We ran r2SCAN+U on CoAs$_2$O$_6$ (P-31m) (remark: without LO-TO splitting) and found that its highest optical phonon frequency at Γ is 742 cm⁻¹.

We ran PET-OMat-S (machine-learned potential) on MgIrSb (F-43m) (remark: without LO-TO splitting) and found that its highest optical phonon frequency at Γ is 262 cm⁻¹.

We ran SOGGA11 on ordered InP$_{0.2}$As$_{0.8}$ (I-4m2) (+2.4% (001) biaxial strain) (remark: without LO-TO splitting) and found that its highest optical phonon frequency at Γ is 288 cm⁻¹.

When CsLiS (R-3m) is calculated with GGA-PBEsol (remark: without LO-TO splitting), the highest optical phonon frequency at Γ is 423 cm⁻¹.

When Al$_2$GaN$_3$ (P-3m1) is calculated with PET-OMAD-S (machine-learned potential) (remark: without LO-TO splitting), the highest optical phonon frequency at Γ is 764 cm⁻¹.

We ran r2SCAN+U on YNiO3 (Pnma) (remark: has imaginary modes; without LO-TO splitting) and found that its highest optical phonon frequency at Γ is 597 cm⁻¹.

We ran SevenNet-l3i5 (machine-learned potential) on Ta$_5$Al$_2$C$_3$ (R-3m) (remark: without LO-TO splitting) and found that its highest optical phonon frequency at Γ is 626 cm⁻¹.

We ran r²SCAN on Ca$_{11}$Al$_{14}$O$_{32}$ (C2) (remark: without LO-TO splitting) and found that its highest optical phonon frequency at Γ is 980 cm⁻¹.

We ran r²SCAN on double perovskite Ca$_2$InSbO$_6$ (remark: without LO-TO splitting) and found that its highest optical phonon frequency at Γ is 720 cm⁻¹.

When MnPtNi$_4$ (Cmmm) (uniaxially strained by +1.5% along [100], zero transverse strain) is calculated with r²SCAN (remark: without LO-TO splitting), the highest optical phonon frequency at Γ is 258 cm⁻¹.

When GaN (R3m) (at 2.5 GPa) is calculated with GGA-PBEsol (remark: without LO-TO splitting), the highest optical phonon frequency at Γ is 714 cm⁻¹. When GaN (F-43m) at ambient pressure is measured, the highest zone-centre phonon is 552 cm⁻¹.

We ran SG4 on 4H-germanium (remark: without LO-TO splitting) and found that its highest optical phonon frequency at Γ is 285 cm⁻¹. Experimentally, Ge (diamond type, Fd-3m) has a highest zone-centre phonon of 301 cm⁻¹ (Raman scattering).

We ran MACE-MPA-0 (machine-learned potential) on MgScZr$_2$ (P4mm) (remark: without LO-TO splitting) and found that its highest optical phonon frequency at Γ is 211 cm⁻¹.

We ran GGA-PBEsol on Au$_3$PSSe$_3$ (Cm) (remark: without LO-TO splitting) and found that its highest optical phonon frequency at Γ is 479 cm⁻¹.

We ran GGA-PBEsol on ordered InAs$_{0.8}$Sb$_{0.2}$ (R3m) (remark: without LO-TO splitting) and found that its highest optical phonon frequency at Γ is 217 cm⁻¹.

When MoPd4 (R-3m) (+1.5% biaxial strain in the (0001) plane) is calculated with MEAM (force field) (remark: without LO-TO splitting), the highest optical phonon frequency at Γ is 264 cm⁻¹.

We ran r2SCAN+D3(BJ) on ordered Hf$_{0.5}$Zr$_{0.5}$SeTe (Pm) (remark: without LO-TO splitting) and found that its highest optical phonon frequency at Γ is 229 cm⁻¹.

When BaMnSbF (P4/nmm) is calculated with r2SCAN+rVV10 (remark: without LO-TO splitting), the highest optical phonon frequency at Γ is 251 cm⁻¹.

We ran r²SCAN on MgFePt$_2$ (P4/mmm) (-0.5% (001) biaxial strain) (remark: without LO-TO splitting) and found that its highest optical phonon frequency at Γ is 306 cm⁻¹.

We ran optPBE-vdW on RhNiCuAl (Pmmm) (remark: without LO-TO splitting) and found that its highest optical phonon frequency at Γ is 338 cm⁻¹.

When trigonal Se (P3121) (+4.5% biaxial strain in the (0001) plane) is calculated with rev-vdW-DF2 (remark: without LO-TO splitting), the highest optical phonon frequency at Γ is 205 cm⁻¹. Experimentally, unstrained Se (trigonal, P3121) has a highest zone-centre phonon of 237 cm⁻¹ (A1 Raman).

We ran HSE on tungsten diarsenide (C2/m) (uniaxial strain ε = +3% along [010]) (remark: without LO-TO splitting) and found that its highest optical phonon frequency at Γ is 312 cm⁻¹.

When Na$_3$HgF$_6$ (R3) (pressurized to 4 GPa) is calculated with r²SCAN (remark: without LO-TO splitting), the highest optical phonon frequency at Γ is 437 cm⁻¹.

When NbSiBi (P4/nmm) is calculated with PET-MAD-S 1.6 (machine-learned potential) (remark: without LO-TO splitting), the highest optical phonon frequency at Γ is 333 cm⁻¹.

We ran r²SCAN on CaSeO4 (I41/a) (remark: without LO-TO splitting) and found that its highest optical phonon frequency at Γ is 865 cm⁻¹.

When Sc2Se2Te (Immm) is calculated with GAM (remark: without LO-TO splitting), the highest optical phonon frequency at Γ is 227 cm⁻¹.

We ran SevenNet-l3i5 (machine-learned potential) on BaAu2Si (Pmmn) (remark: without LO-TO splitting) and found that its highest optical phonon frequency at Γ is 246 cm⁻¹.

When L21 FeCo$_2$Ga is calculated with r²SCAN (remark: without LO-TO splitting), the highest optical phonon frequency at Γ is 268 cm⁻¹.

When Heusler FeCo$_2$Ge is calculated with HSEsol (remark: without LO-TO splitting), the highest optical phonon frequency at Γ is 263 cm⁻¹.

When Hg3ZnSTe3 (R3m) (+1.2% biaxial strain in the (11-20) plane) is calculated with SevenNet-0 (machine-learned potential) (remark: without LO-TO splitting), the highest optical phonon frequency at Γ is 248 cm⁻¹.

We ran r2SCAN+U on NiAu$_2$GaO$_6$ (C2/c) (remark: without LO-TO splitting) and found that its highest optical phonon frequency at Γ is 741 cm⁻¹.

When Pb$_4$CGe$_3$ (P-4m2) is calculated with HSE (remark: without LO-TO splitting), the highest optical phonon frequency at Γ is 405 cm⁻¹.